DFT results

## SrPd3Cu2 (space group P6/mmm), on the lattice of SrPd3Au2
LDA+SOC results
density of states N(E) averaged over approximately EF ± 0.2 eV: 0.408 states/eV per atom

## tetragonal Hf2 Pt1 (space group I4/mmm, tetragonal)
DFT (r2SCAN) results
ΔHf: -0.8 eV atom⁻¹

## TiNi/InGaP₂(110) Schottky junction
DFT (r2SCAN) results
interface energy: -0.35 J m⁻²

## monoclinic Cd1 Se3 Te1 Zn3 (space group Cm, monoclinic), -1.5% [001] uniaxial strain
hybrid DFT (HSE06) results
lowest optical phonon frequency at Γ (imaginary shown as negative): 35.56 1/cm

## rhombohedral Sb2 Se1 Te2 (space group R3m, rhombohedral)
DFT (r2SCAN) results
r2SCAN band gap without spin-orbit coupling: 0.46 eV
experiment: Sb2 Se1 Te2 (alloy, R-3m): band gap 0.38 eV (4.2 K, infrared transmission)

## trigonal Ba1 O3 Sm2 (space group P3̄m1, trigonal)
DFT (PBEsol) results
ΔHf: -2.8 eV atom⁻¹

## TaVO5 (space group P4/n), (100) surface, 3.4 Å film
DFT (r2SCAN) results
remark: doubtful: the cell's symmetry or starting geometry may have kept it from a lower structure
E_vac − E_CBM: 6.0 eV

## orthorhombic B4 Mo1 Ta3 W4 (space group Amm2, orthorhombic)
PET-OMat-S (machine-learned potential) results
VRH shear modulus G: 161.0 GPa
E_VRH: 405.9 GPa
ω_max(Γ) of the simulation cell: 577.6 1/cm
alloy formation enthalpy from the P4/mbm parent compounds TaWB and MoWB: 2.512 meV atom⁻¹
Poisson's ratio νH in the Hill approximation: 0.260
vL (polycrystal): 5.726 km/s